First-principles data

Experimentally, unstrained As2Te3 (R-3m) has a highest zone-centre phonon of 198.3 cm⁻¹ (powder, 295 K, Raman scattering). With PET-OMAD-S+D3(BJ) (machine-learned potential), we obtain for rhombohedral arsenic telluride (under biaxial strain of -1.6% in the (0001) plane) (remark: without LO-TO splitting) a highest Γ-point phonon frequency of 202 cm⁻¹.

Calculations on MgGa2SiN4 (I-42m) (+1.5% biaxial strain in the (001) plane) with DFT (PBEsol) (remark: without LO-TO splitting) yield a highest Γ-point phonon frequency of 789 cm⁻¹.

With HSE06 hybrid DFT, we obtain for AgPdSrBa (Amm2, #38) ((001)-plane biaxial strain: +2%, cell clamped out of plane) (remark: without LO-TO splitting) a highest Γ-point phonon frequency of 115 cm⁻¹.

With PBEsol+U, we obtain for CrF3 (R-3c) (remark: without LO-TO splitting) a highest Γ-point phonon frequency of 637 cm⁻¹.

Calculations on Y2AgGe (Amm2) with AM05 (remark: without LO-TO splitting) yield a highest Γ-point phonon frequency of 191 cm⁻¹.

Experiment gives unstrained V2O5 (Pmmn) a highest zone-centre phonon of 992 cm⁻¹ (Raman spectroscopy). Calculations on V2O5 (P-1) (-2% uniaxial strain along [100]) with rVV10 (remark: without LO-TO splitting) yield a highest Γ-point phonon frequency of 963 cm⁻¹.

With DFT (PBEsol), we obtain for WRb3O3F3 (R3, #146) (remark: without LO-TO splitting) a highest Γ-point phonon frequency of 899 cm⁻¹.

With DFT (PBEsol), we obtain for GdLi3As2 (P-3m1, #164) (remark: without LO-TO splitting) a highest Γ-point phonon frequency of 448 cm⁻¹.

Calculations on AlGaBSb3 (Imm2, #44) with r2SCAN meta-GGA (remark: without LO-TO splitting) yield a highest Γ-point phonon frequency of 507 cm⁻¹.

Calculations on Ga2In5As7 (R3m, #160) with r2SCAN meta-GGA (remark: without LO-TO splitting) yield a highest Γ-point phonon frequency of 261 cm⁻¹.

Calculations on AgSbSe (C2/m, #12) (at the lattice parameters of AgSbTe) with r2SCAN meta-GGA (remark: doubtful: a control may not isolate what it is meant to, or may not be quite as described; without LO-TO splitting) yield a highest Γ-point phonon frequency of 180 cm⁻¹.

Calculations on PbZn3SeTe3 (Pmm2) with r2SCAN meta-GGA (remark: without LO-TO splitting) yield a highest Γ-point phonon frequency of 181 cm⁻¹.

Calculations on L21 GaNi2Ta with DFT (PBEsol) (remark: without LO-TO splitting) yield a highest Γ-point phonon frequency of 198 cm⁻¹.

Calculations on Mg2MnN2 (C2/m) with r2SCAN meta-GGA (remark: without LO-TO splitting) yield a highest Γ-point phonon frequency of 668 cm⁻¹.

Calculations on CuAgLa2 (Pmc2_1, #26) with MACE-MPA-0 (machine-learned potential) (remark: without LO-TO splitting) yield a highest Γ-point phonon frequency of 115 cm⁻¹.

With SevenNet-l3i5 (machine-learned potential), we obtain for YInPt2O7 (Imma) (remark: without LO-TO splitting) a highest Γ-point phonon frequency of 612 cm⁻¹.

With DFT (PBEsol), we obtain for In2Sr3O5Se (P4/mmm, #123) (at the lattice parameters of Ba3In2O5Se) (remark: without LO-TO splitting) a highest Γ-point phonon frequency of 637 cm⁻¹.

With r2SCAN+D3(BJ), we obtain for InRhBr6 (C2, #5) (remark: without LO-TO splitting) a highest Γ-point phonon frequency of 257 cm⁻¹.

Calculations on HfZnAg2Te4 (I-4, #82) with r2SCAN meta-GGA (remark: without LO-TO splitting) yield a highest Γ-point phonon frequency of 185 cm⁻¹.

Calculations on TlMgRbF4 (I4mm, #107) with r2SCAN meta-GGA (remark: without LO-TO splitting) yield a highest Γ-point phonon frequency of 443 cm⁻¹.

Calculations on Hf2GeN (P6_3/mmc, #194) (under biaxial strain of +1.2% in the (0001) plane) with r2SCAN meta-GGA (remark: without LO-TO splitting) yield a highest Γ-point phonon frequency of 508 cm⁻¹.

With SevenNet-0 (machine-learned potential), we obtain for Sc9Hf2Zr (Immm) (-1.5% uniaxial strain along [010]) (remark: without LO-TO splitting) a highest Γ-point phonon frequency of 160 cm⁻¹.

With DFT (PBEsol), we obtain for CoNbTi4 (P4/mmm, #123) (remark: without LO-TO splitting) a highest Γ-point phonon frequency of 303 cm⁻¹.

With r2SCAN meta-GGA, we obtain for Pd4Ru2Sc3Zr3 (I4/mmm, #139) (remark: without LO-TO splitting) a highest Γ-point phonon frequency of 262 cm⁻¹.